Simulation summary

## C6H12ClCuNO5 (Cc)
HSE results
calculated least direct gap: 4.03 eV

## dicalcium ferrite (Pnma)
rVV10 results
energy of formation: -2.28 eV per atom
measured: formation enthalpy = -511.3 kcal/mol, or -2.4636 eV/atom (298 K)

## W6GeSi (Pm-3)
GGA-PBEsol results
lowest optical phonon at the zone centre (negative if imaginary): 105.3 cm⁻¹
electron-phonon coupling constant λ: 0.477
electrons' mean free path at 300 K: 6.675 nm

## C26H24MnN6O2S2 (P-1)
r²SCAN+rVV10 results
energy above hull: 207 meV/atom
cohesive energy: 5.03 eV/atom
density: 1.60 g/cm³

## Sr4MgGa (C2/c)
r²SCAN results
mean Bader charge (Sr): 1.06 e
mean Bader charge (Mg): -2.08 e
mean Bader charge (Ga): -2.17 e

## manganese ditelluride (Cmce), +1.6% (001) biaxial strain, out-of-plane dimension fixed
rev-vdW-DF2 results
energy relative to the unstrained cell: 2.469 meV/atom
mean in-plane stress, positive in tension: 1.018 GPa

## Mg3ZnO4 (Pm-3m), holes in the valence band
HSE06 + SOC results
Seebeck coefficient at 900 K (doping 1e+18 per cm³): 776 μV/K
Seebeck coefficient at 900 K (doping 1e+19 per cm³): 578 μV/K
Seebeck coefficient at 900 K (doping 1e+20 per cm³): 380 μV/K
Seebeck coefficient at 900 K (doping 1e+21 per cm³): 182 μV/K

## C10H8O2 (P21)
r²SCAN+rVV10 results
elastic constant (C46): -4.6 GPa

## Sr6HfO8 (Fm-3m)
r²SCAN+rVV10 results
density: 5.37 g/cm³
energy above competing phases: 36 meV/atom
cohesive energy: 5.97 eV/atom

## In3SnSe4 (I4/mmm)
r²SCAN+rVV10 results
nearest neighbours (In–Se): 2.92 Å
nearest neighbours (Sn–Se): 2.93 Å

## MgHgCd2S4 (I-42m)
r²SCAN+rVV10 results
rms displacement along one axis at 298 K (Mg): 0.123 Å
rms displacement along one axis at 298 K (Hg): 0.162 Å
rms displacement along one axis at 298 K (Cd): 0.136 Å
rms displacement along one axis at 298 K (S): 0.120 Å

## Pd6SbTe2 (I4mm)
r²SCAN results
energy of formation: -0.37 eV per atom

## YN2 (C2/c)
HISS+SOC results
remark: doubtful: it relaxed to a cell whose proportions differ from the given one's by over 8%
volume: 12.8 Å³ per atom

## Nb5GaSb2(110) slab (I4/mcm)
r²SCAN results
work function: 4.29 eV

## NbPd2 (I4/mmm)
r²SCAN results
states at the Fermi level: 0.57 per eV per atom

## ringwoodite (magnesium orthosilicate)
r²SCAN results
lattice constant a: 8.062 Å
density: 3.567 g/cm³
mean distance to the nearest neighbour: 1.778 Å
shortest distance from Si to its first shell of neighbours: 1.664 Å
longest distance from Si to its first shell of neighbours: 1.664 Å
measured: a = 8.06 Å (γ (spinel)), density = 3.548 g/cm³ (γ-spinel)

## SBT (Cmc21), n-type conduction
HSE06 + SOC results
highest power factor over relaxation time (300 K): 5.4 ×10¹⁰ W/(m K² s)
highest power factor over relaxation time (600 K): 16 ×10¹⁰ W/(m K² s)
highest power factor over relaxation time (900 K): 27 ×10¹⁰ W/(m K² s)

## BaP2O4H4 (Ccce), -1% uniaxial strain along [001]
evGW0@r²SCAN results
calculated smallest direct gap: 8.232 eV

## La2Ir4InSn3 (P-4m2)
r²SCAN results
states at Fermi level with spin-orbit coupling: 0.58 per eV per atom

## ZrTiO4Br4 (C2)
rVV10 results
remark: without LO-TO splitting
top optical phonon: 867 cm⁻¹

## TiRhAs (F-43m)
PET-OMAD-S (machine-learned potential) results
shear modulus (Hill average): 56.07 GPa
Young's modulus (Hill average): 151.9 GPa
elastic constant C11: 225.7 GPa
elastic constant C12: 149.0 GPa
elastic constant C44: 72.34 GPa
Poisson's ratio (Hill average): 0.355

## La5AgS8 (I-4), n-type conduction
r²SCAN + SOC results
highest power factor over relaxation time (300 K): 3.7 ×10¹⁰ W/(m K² s)
highest power factor over relaxation time (600 K): 9.8 ×10¹⁰ W/(m K² s)
highest power factor over relaxation time (900 K): 18 ×10¹⁰ W/(m K² s)

## ThIrBC (P4/nmm)
r²SCAN results
quadrupole coupling size (B): 1.29 MHz
highest NQR line (B): 0.645 MHz
field gradient's asymmetry (C): 0.00

## Y5Fe2Cu (I4/mcm)
r²SCAN results
plasma frequency: 1.74 eV
rms Fermi velocity: 1.86 ×10⁵ m/s
resistivity times mean free path: 33.3 ×10⁻¹⁶ Ω m²
lowest plasma frequency: 1.55 eV
highest plasma frequency: 1.83 eV
resistivity times mean free path along best axis: 30.5 ×10⁻¹⁶ Ω m²

## Ti2CoZn2 (I4/mmm)
r²SCAN results
shear modulus: 62.3 GPa
Young's modulus: 159 GPa
Poisson ratio: 0.28
density: 6.61 g/cm³
hydrostatic bulk modulus: 119 GPa
universal anisotropy index: 0.97

## MnC6N2H4Br2 (P21)
r²SCAN+rVV10 results
gap slope with pressure: 38.6 meV/GPa
calculated gap slope with log volume: -0.44 eV
calculated least direct gap slope with log volume: -0.57 eV
log moment slope with log volume: 0.03
hydrostatic bulk modulus: 11.5 GPa

## wurtz-stannite Li2CdGeS4
r²SCAN results
volume: 21.3 Å³ per atom
measured: volume = 21.10 Å³/atom (296 K, diffraction)

## Pd4Zn2GaGe (P4/mmm)
r²SCAN results
elastic constant (C11): 221 GPa
elastic constant (C12): 97.8 GPa
elastic constant (C13): 148 GPa
elastic constant (C33): 175 GPa
elastic constant (C44): 58.1 GPa
elastic constant (C66): 11.1 GPa

## indium(III) phosphide
r²SCANh results
elastic constant C33: 102 GPa
elastic constant C44: 47.9 GPa
elastic constant C66: 47.9 GPa
measured: C44 = 46 GPa

## Cd3BeS4 (P-43m), S_{Cd}
r²SCAN with HSE06 band edges results
remark: further charges may be stable
unpaired electrons (charge +2): 0.00
unpaired electrons (charge +1): 1
unpaired electrons (charge 0): 0.00
unpaired electrons (charge -2): 0.00

## a-Zr-O-N (N/(N+O) = 0.45)
r²SCAN+rVV10 results
remark: a learned potential made the glass
mean Born charge (N): -3.49 e
mean Born charge (O): -2.82 e
mean Born charge (Zr): 5.10 e

## Rb2Au3 (Immm)
r²SCAN results
resistivity at 300 K (a): 16 μΩ cm
resistivity at 300 K (b): 11 μΩ cm
resistivity at 300 K (c): 72 μΩ cm